DFT (r2SCAN) gives La2Sc2Sb3Te [R-3m, rhombohedral] a bulk modulus of 62 GPa.
r2SCAN+rVV10 gives La6SnTe5 [C2/m, monoclinic] a bulk modulus of 58 GPa.
hybrid DFT (HSE06) predicts that Mg3Y2Sc [P4/mmm, tetragonal] has a bulk modulus of 46 GPa.
MACE-MPA-0 (machine-learned potential) gives Cd2GeSe4 [P1, triclinic] a bulk modulus of 22 GPa.
DFT (r2SCAN) predicts that CaCu2Ga5 [Immm, orthorhombic] has a bulk modulus of 78 GPa.
r2SCAN+D3(BJ) gives AgNCS [P2_1/m, monoclinic] a bulk modulus of 37 GPa.
PET-OMAD, Reuss's bound at 300 K, on a structure that the potential relaxed and DFT didn't gives hafnium tin carbide MAX phase a bulk modulus of 129 GPa. In the lab, Hf2SnC (P63/mmc) shows a bulk modulus of 169 GPa (211 MAX phase, hexagonal, powder, 300 K, high-pressure energy-dispersive XRD in DAC).
r2SCAN+rVV10 gives dithallium tritelluride [Cc, monoclinic] a bulk modulus of 22 GPa.